Calculations on Al8 Ir2 Rh1 Ti1 [P4/mmm] with MS0 yield a DOS near E_F (about ±0.4 eV) of 0.444 states/eV per atom.
Calculations on La1 Si1 Zn1 [Pmmm] with r²SCAN yield a ħω_p of 3.12 eV, a square root of the mean-square Fermi velocity of 3.82 ×10⁵ m/s, a λ × ρ_0 of 20.7 ×10⁻¹⁶ Ω m², a ħω_p,min of 2.85 eV, a maximum plasma frequency of 3.31 eV and a ρλ product along the best axis of 18.8 ×10⁻¹⁶ Ω m².
Calculations on P2 Pa1 Pu1 [R3̄m] with r²SCAN yield an optical absorption per unit volume of a small spherical particle in water between 400 and 700 nm of 13 μm²/μm³ and an optical absorption per unit volume of a small spherical particle in water between 700 and 1350 nm of 7.4 μm²/μm³.
With r²SCAN, we obtain for Ba1 La2 O7 W1 [P2₁/c] a frequency of the strongest IR mode of 310 cm^-1, a maximum IR mode intensity of 1792 km/mol, a total IR intensity of 12242 km/mol and a highest longitudinal-optic (LO) polar mode frequency of 791 cm^-1.
With r2SCAN+rVV10, we obtain for Se2 Ta6 Te1 [C2/m] a Se 4p orbital occupancy per atom of 4.4 and a band center ε_4p − E_F of occupied Se states of -5.08 eV.
Calculations on Mo1 N2 [P6̄m2] with HSE06 with spin–orbit coupling yield an undoped conductivity σ divided by scattering time τ at 600 K of 5.2e-05 ×10¹⁸ per Ω m s and an undoped conductivity σ divided by scattering time τ at 900 K of 0.0045 ×10¹⁸ per Ω m s.
With SevenNet-l3i5 (machine-learned potential), we obtain for Hg2 Pt3 [P3̄m1] a lowest optical-branch frequency at the BZ center (negative for an imaginary mode) of 23.04 cm^-1.
With r²SCAN, we obtain for Sr3BCNCl2 [Pnma] a vibrational free energy at 50 K of 55 meV atom⁻¹, a vibrational free energy at 100 K of 51 meV atom⁻¹, a vibrational free energy at 200 K of 35 meV atom⁻¹, a vibrational free energy at 298 K of 9 meV atom⁻¹, a vibrational free energy at 600 K of -108 meV atom⁻¹ and a vibrational free energy at 1000 K of -319 meV atom⁻¹.
With a Pourbaix diagram (r2SCAN, with tabulated energies of ions and oxides), we obtain for Au8 Ca3 La3 Li1 Mg6 Te6 [P4/nmm] (pH: 7) an energy above the Pourbaix hull at pH = 7 and E = 1.23 V of 3.25 eV atom⁻¹, a dissolved plus gaseous atom fraction on an O- and H-free basis (pH = 7, E = 1.23 V) of 54 % and a PBR based on oxygen-containing solid products (pH 7, 1.23 V) of 0.3.
With PET-OMAD-S (machine-learned potential), we obtain for Mg1 Sn1 Te2 [R3̄m] a lowest optical-branch frequency at the BZ center (negative for an imaginary mode) of 47.05 cm^-1.
Calculations on monoclinic GaTe with r2SCAN+rVV10 yield a phonon thermal conductivity κ_ph in the direction where it is highest, from the Boltzmann equation with r2SCAN at 300 K of 10.20 W/m-K.
With r²SCAN, we obtain for Co2 Ga1 Gd1 [Pmma] a formation energy of -0.32 eV atom⁻¹.
Calculations on N1 S7 Sc4 Sn2 [Immm] (far configuration) with LDA (remark: doubtful) yield an E(pair) − E(isolated defects) of 0.370 eV.
Calculations on NaEu(CO3)2 [Pmc21] with r²SCAN (remark: has imaginary modes; may be too low, without LO-TO splitting) yield a maximum phonon wavenumber of 1523 cm^-1.
Calculations on rhombohedral Se [R-3] (at 6 GPa) with rVV10 yield a lowest optical-branch frequency at the BZ center (negative for an imaginary mode) of 98.33 cm^-1.
Calculations on Cl6 Cs2 Na1 Pu1 [I4/m] with r2SCAN+U yield an atomic volume of 32.4 Å3/atom.
Calculations on electrons in BaAgInSe3 [P21/m] with HSE06 with spin–orbit coupling yield a Seebeck coefficient at 300 K and a carrier concentration of 1e+18 cm⁻³ of -276 uV/K, a Seebeck coefficient at 300 K and a carrier concentration of 1e+19 cm⁻³ of -111 uV/K and a Seebeck coefficient at 300 K and a carrier concentration of 1e+20 cm⁻³ of -42 uV/K.
With r2SCAN+rVV10 with HSE06 band edges, we obtain for trigonal CaCd₂Sb₂(0001)/hexagonal BaAgP(0001) a VBO (CaCd₂Sb₂ relative to BaAgP) of -0.48 eV and a CBO (CaCd₂Sb₂ relative to BaAgP) of -0.64 eV.
With r²SCAN, we obtain for Mn5 Ta6 V1 [Cmmm] a magnetic moment at the V site of 1.05 μB.
Calculations on Cd7S5Te2 [R3m] with HSE03 yield a calculated min. direct gap of 0.475 eV.
Calculations on As4 Cd1 Ga2 Ge1 [I4̄2m] with TASK yield an electron band mass of 0.06 m_0.
With r2SCAN with HSE06 band edges, we obtain for scandium on the copper site in rhombohedral CuScO₂ (under the most favorable growth conditions for the defect) a defect formation energy at the valence band maximum (q = -4) of 19.48 eV.
Calculations on Al1 Hf1 Pt1 Rh1 [I4̄m2] with r²SCAN yield a N(E_F) of 0.16 per eV per atom.
With PET-OMat-S (machine-learned potential), we obtain for YZn2Ga [Cmcm] a formation energy of -0.47 eV atom⁻¹.
Calculations on Ag1 Al3 Ba2 [Cm] with r²SCAN yield an imaginary part of the interband dielectric function at 3 eV of 12 and an imaginary part of the interband dielectric function at 5 eV of 4.1.
Calculations on Hf1 O4 Ti1 [P2₁2₁2] with r²SCAN yield a V_zz(Hf) of 10.3 ×10²¹ V/m², a Hf-site field-gradient asymmetry parameter of 0.93, a size of the Hf NMR quadrupolar coupling C_Q of 840 MHz, a highest ν_NQR(Hf) of 163 MHz, a V_zz(Ti) of -4.21 ×10²¹ V/m² and a Ti-site field-gradient asymmetry parameter of 0.05.
With r²SCAN, we obtain for Y3Mg3Ir2Al [P-62m] a V_zz(Y) of 5.39 ×10²¹ V/m², an Y-site field-gradient asymmetry parameter of 0.81, a V_zz(Mg) of 0.56 ×10²¹ V/m², a Mg-site field-gradient asymmetry parameter of 1, a size of the Mg NMR quadrupolar coupling C_Q of 2.70 MHz and a highest ν_NQR(Mg) of 0.714 MHz.
With r2SCAN with spin–orbit coupling, we obtain for Ba1 Cu1 Mn1 Te3 [Cmcm] an anisotropy constant K of 2.36 MJ/m³, a MAE of 2.5 meV per magnetic atom, an anisotropy field of 21 T, a magnetic hardness parameter of 6.05, a theoretical maximum energy product of 16 kJ/m³ and a spin magnetization of 0.28 T.
Calculations on Ir1 Ru5 [P6̄2m] with r²SCAN yield an interband ε_2 averaged over 800–2500 nm of 39.
Calculations on Li2ZnSiSeSTe2 [P1] with HSE06 yield a formation energy of -0.81 eV atom⁻¹.
Calculations on Ga9 Y1 Zr2 [P4/mmm] with r²SCAN yield a Ga 4p orbital occupancy per atom of 2.0 and a band center ε_4p − E_F of occupied Ga states of -3.93 eV.
Calculations on Ag2 Ga1 In1 S4 [I4̄] with HSE06 yield a calculated energy gap of 1.83 eV.